Simulation summary

compound  symmetry  case  theory  volume [Å³ per atom]  experiment
cubic Cl6CrNaRb2  Fm-3m  -  r2SCAN+U+rVV10  25  -
tetragonal Cr3N2  I4/mmm  -  r2SCAN meta-GGA  10  -
tetragonal FeIr3Mn4  I4/mmm  -  MACE-MPA-0 (machine-learned potential)  14  -
orthorhombic indium monosulfide (InS)  Pnnm  -0.5% (001) biaxial strain  MACE-MPA-0 (machine-learned potential)  25  unstrained InS (Pnnm): volume 23.29 Å³/atom (diffraction)